First-principles data

When AsFeNi$_{2}$O$_{6}$ (No. 146) is calculated with r2SCAN+U, the formation energy per atom is -1.43 eV per atom.

When Ga$_{4}$GeSb$_{2}$Te (No. 121) (600 K) is calculated with r2SCAN+rVV10, the κ$_{ph}$ is 6.0 W/m·K, the k$_{L}$ (no isotope scattering) is 6.1 W/m·K, the phonon thermal conductivity κ$_{ph}$ in grains of size 100 nm is 3.4 W/m·K, the lattice heat diffusivity is 4.0 mm²/s, the isochoric heat capacity per unit volume is 1.50 MJ/(m³ K) and the heat-capacity-weighted phonon–phonon linewidth in per cent of frequency is 1.9.

When MgZrCoRh (F-43m) is calculated with r²SCAN, the colour parameter L* is 77, the a* value is 2, the b* is 7 and the C*$_{ab}$ is 7.

We ran r2SCAN+rVV10 on BaBiNa (No. 189) (600 K) and found that its phonon frequency at which cumulative κ$_{lat}$ reaches 50% of the total is 35 cm⁻¹ and its phonon frequency at which cumulative κ$_{lat}$ reaches 90% of the total is 61 cm⁻¹.

We ran r²SCAN on amorphous Ni72Ta23P5 (remark: a learned potential made the glass) and found that its volumetric mass density is 11.593 g/cc and its ΔE$_{f}$ is -0.205 eV per atom.

When Fe$_{2}$LuO$_{4}$ (No. 12) is calculated with r2SCAN+U, the C$_{11}$ is 251 GPa, the C$_{12}$ is 133 GPa, the C$_{13}$ is 133 GPa, the C$_{22}$ is 257 GPa, the C$_{23}$ is 126 GPa and the C$_{33}$ is 223 GPa.

When a-Hf$_{0.74}$Y$_{0.26}$O$_{1.454}$N$_{0.277}$ is calculated with r2SCAN with HSE06's shift (remark: a learned potential made the glass), the theoretical E$_{g}$ (Tauc) is 3.966 eV and the real part of the refractive index at 633 nm is 2.172.

We ran N12 on KInO2 (P63/mmc) (+2% biaxial strain in the (11-20) plane) and found that its lowest Γ-point phonon frequency excluding acoustic modes (imaginary reported as negative) is 34.57 cm⁻¹, its ⟨ε$_{∞}$⟩ is 3.720 and its static refractive index n(0) averaged over directions is 1.929.

Experiment gives CdVO3 (Pnma) a net moment of 0.2 μB/atom (roughly, at 2 K, by SQUID magnetometry, on a polycrystal). When CdVO3 (Cmcm) is calculated with r2SCAN+U (remark: the magnetic order is undecided), the net magnetic moment μ is 0.20 Bohr magnetons per atom.

We ran r²SCAN on Al$_{3}$PtY$_{2}$ (No. 166) and found that its avg. Bader charge (Y) is 1.49 e, its avg. Bader charge (Pt) is -3.03 e and its avg. Bader charge (Al) is 0.01 e.

When Hf4MnCu (P4/mmm) is calculated with r²SCAN, the unscreened free-electron (Drude) plasma energy is 3.46 eV, the lowest principal unscreened plasma frequency is 2.44 eV, the lowest plasmon frequency is 16.31 eV, the −ε$_{1}$/ε$_{2}$ at 633 nm is 0.09, the solar-weighted absorptance of an optically thick sample is 42 % and the visible transmittance T$_{vis}$ at a film thickness of 10 nm is 26 %.

When EuMo$_{2}$O$_{8}$Tl (No. 126) is calculated with r²SCAN, the occupation n_6s per Tl atom is 1.9, the centre of gravity of the occupied Tl 6s states with respect to the top of the valence band is -2.52 eV, the occupation n_6p per Tl atom is 0.4, the centre of gravity of the occupied Tl 6p states with respect to the top of the valence band is -2.66 eV, the occupation n_5d per Eu atom is 1.1 and the centre of gravity of the occupied Eu 5d states with respect to the top of the valence band is -3.23 eV.

We ran LDA+U on CrGa$_{2}$O$_{4}$ (No. 164) and found that its net magnetic moment μ is 0.50 Bohr magnetons per atom.

We ran r²SCAN on ordered Ba$_{0.5}$Ca$_{0.5}$MoO$_{4}$ (No. 119) and found that its average Bader volume per Ba atom is 22.5 Å3, its average Bader volume per Ca atom is 13.2 Å3, its average Bader volume per Mo atom is 11.2 Å3 and its average Bader volume per O atom is 18.4 Å3.

When IrSbScTe$_{5}$ (No. 1) is calculated with r2SCAN+rVV10, the formation energy per atom is -0.56 eV per atom.

We ran vdW-DF2 on vacancy-ordered double perovskite rubidium hexabromostannate (No. 225) and found that its volume per atom is 36.5 Å3/atom.

We ran r2SCAN with spin–orbit coupling on GeNNi$_{2}$Sr$_{2}$ (No. 71) and found that its Ni orbital moment for magnetization along the a axis is 0.024 μB, its N orbital moment for magnetization along the a axis is 0.001 μB and its orbital moment μ$_{L}$ of Ni for b-axis magnetisation is 0.028 μB.

When a (110)-oriented surface of Li$_{4}$O$_{5}$U (No. 87) (14.2 Å thick film) is calculated with sX-LDA, the surface ionization energy is 6.75 eV.

When IrNi$_{6}$Zn$_{5}$ (No. 71) is calculated with r²SCAN, the occupation n_3d per Ni atom is 9.0, the Ni 3d-band center vs. E$_{F}$ (occupied states) is -1.72 eV, the occupation n_5d per Ir atom is 8.3, the Ir 5d-band center vs. E$_{F}$ (occupied states) is -3.02 eV, the occupation n_3d per Zn atom is 10 and the Zn 3d-band center vs. E$_{F}$ (occupied states) is -7.38 eV.

When Ni(001) on HfGeO4(001) (scheelite structure) is calculated with r2SCAN+rVV10, the interfacial separation is 1.53 Å.

We ran r2SCAN with the coupling to phonons on CaBe2Zn9 (I41/amd) and found that its electronic specific heat coefficient γ calculated with r2SCAN is 5.93 mJ/(mol K²).

When B$_{2}$Ir$_{2}$Pt (No. 139) is calculated with r²SCAN, the closest B–B contact distance is 2.01 Å, the first-neighbor distance r(Ir–B) is 2.12 Å and the closest Pt–Pt contact distance is 2.84 Å.

We ran r²SCAN on beta-vanadyl phosphate and found that its conduction-band effective mass is 5.80 m_e.

When CaNi$_{2}$O$_{6}$Te (No. 146) is calculated with r2SCAN+U, the first-order pressure coefficient of the electronic gap is 20.5 meV/GPa, the theoretical hydrostatic deformation potential of the gap (dE_g/dlnV) is -3.13 eV, the theoretical change in the smallest direct energy gap per unit volumetric strain is -2.92 eV, the d ln μ/d ln V of the magnetic moment μ is 0.08 and the bulk modulus is 153 GPa.

When BaFe$_{2}$O$_{5}$Sm (No. 123) is calculated with r2SCAN+U, the average Bader volume per Ba atom is 21.8 Å3, the average Bader volume per Sm atom is 14.5 Å3, the average Bader volume per Fe atom is 9.4 Å3 and the average Bader volume per O atom is 12.6 Å3.

We ran HSEsol on SZr$_{2}$ (No. 194) (uniaxial strain ε = +1.5% along [0001]) and found that its lowest Γ-point phonon frequency excluding acoustic modes (imaginary reported as negative) is 84.12 cm⁻¹.

When C$_{2}$SZr$_{4}$ (No. 166) is calculated with r²SCAN, the colour parameter L* is 68, the a* value is 5, the b* is 3 and the C*$_{ab}$ is 5.

We ran r²SCAN on a (11$\bar{2}$0)-oriented surface of barium cyanamide (BaCN$_{2}$) (No. 167) (terminated by 2 N, with Ba$_{2}$C$_{2}$ beneath, from the bulk band edges) and found that its surface ionization energy is 4.33 eV.

When K$_{2}$Li$_{2}$Se$_{4}$U (No. 12) is calculated with r2SCAN+rVV10, the formation energy per atom is -1.54 eV per atom.

We ran r²SCAN on AgAl$_{3}$Ge$_{2}$La$_{3}$ (No. 189) and found that its ε$_{1}$ at 633 nm is 2.0 and its imaginary part of the relative permittivity at 633 nm is 25.

When unstrained KH (Fm-3m) is measured, the volume is 23.15 Å³/atom (diffraction). We ran HSE06 on CsCl-type KH (Pm-3m) (-2.4% biaxial strain in the (001) plane) and found that its volume per atom is 18.6 Å3/atom.

When Al$_{3}$CrO$_{6}$ (No. 146) is calculated with r2SCAN+U shifted to the HSE06 gap, the n(E ⊥ c) at 589 nm is 1.86 and the RI at 589 nm (along c) is 1.84.